- GeSi$_5$ (space group I$\bar{4}$m2): DFT-PBEsol unit cell dimension a 3.868 angstrom, lattice parameter c 16.40 angstrom, density ρ 2.883 g cm⁻³, average nearest-neighbor distance 2.362 angstrom
- Li$_2$CaZn (space group Fm$\bar{3}$m): DFT-PBEsol magnetic moment per atom 0.00 Bohr magnetons per atom
- RuCoAl$_2$ (space group P4/mmm): DFT-PBE calculated band gap 0.00 eV
- Cd2SbPS6, neutral Sb-on-Cd antisite in a sheet, 30-atom cell, from the pure elements: SevenNet-l3i5 (machine-learned potential) E$_f$ 0.58 eV
- Ba3SnO4, sheet: DFT-PBEsol (remark: doubtful) valence band maximum below the vacuum level 3.56 eV
- MnI$_2$ (space group Pnnm): r²SCAN+U+rVV10 energy of the lowest non-ferromagnetic order relative to the ferromagnetic state -24 meV per magnetic atom
- RuSbO₄ (space group I4₁md, no. 109): DFT (r2SCAN) decomposition energy (negative if stable) -8 meV/atom
- CsCl-type YZn: PET-OMAD-S (machine-learned potential) G$_H$ 30.30 GPa, E$_{VRH}$ 77.68 GPa, C11 83.12 GPa, C12 47.38 GPa, C44 43.17 GPa, isotropic Poisson ratio (VRH) 0.282; vs measured: C11 99.7 GPa (single crystal, single-crystal measurement), C12 46.5 GPa (single crystal, single-crystal measurement), C44 47.3 GPa (single crystal, single-crystal measurement)
- VNbCN (space group P3m1): DFT (r2SCAN) N(E) within ~0.2 eV of E$_F$ 0.502 states/eV per atom, avg. Fermi velocity v$_F$ 3.557 10⁵ m/s
- Cs$_3$(OH)$_3$·2H$_2$O (space group Amm2): DFT (r2SCAN) density ρ 3.80 g cm⁻³, decomposition energy (negative if stable) 12 meV/atom, cohesion energy 3.48 eV atom⁻¹
- RbGeH3 (space group Pnma): G0W0 from r²SCAN, before the exciton calculated G₀W₀ quasiparticle gap (excitonic effects neglected) 4.62 eV
- CsBaCl$_3$ (space group P4/mbm): r²SCAN+rVV10 formation energy from the elements -2.67 eV atom⁻¹
- Ba$_3$P$_2$S$_8$ (space group P$\bar{3}$m1): r²SCAN+rVV10 magnetic moment per atom 0.00 Bohr magnetons per atom
- YInN$_2$ (space group R$\bar{3}$m): DFT (r2SCAN) density ρ 7.08 g cm⁻³, decomposition energy (negative if stable) 80 meV/atom, cohesion energy 4.97 eV atom⁻¹
- Cs$_2$HgSe$_2$ (space group Pbam): r²SCAN+rVV10 shear modulus G 7 GPa, tensile modulus 18 GPa
- LiBS$_2$O$_8$ (space group C2): DFT-PBE density ρ 2.35 g cm⁻³, decomposition energy (negative if stable) 26 meV/atom, cohesion energy 4.86 eV atom⁻¹